{"compound": "Mg2PbS3", "space_group": "#164", "method": "r²SCAN+D3(BJ)", "volume per atom [Å3/atom]": 20.0}
{"compound": "Mn2Rh3Ir2", "space_group": "#12", "method": "DFT-r2SCAN", "volume per atom [Å3/atom]": 13.8}
{"compound": "Sr2Au4ZnGa3", "space_group": "#115", "method": "DFT-r2SCAN", "volume per atom [Å3/atom]": 21.3}
{"compound": "PdSe", "space_group": "#84", "method": "DFT-HSE06", "volume per atom [Å3/atom]": 19.9, "expt.": "PdSe (P42/mbc): volume 19.50 Å³/atom (153 K, diffraction)"}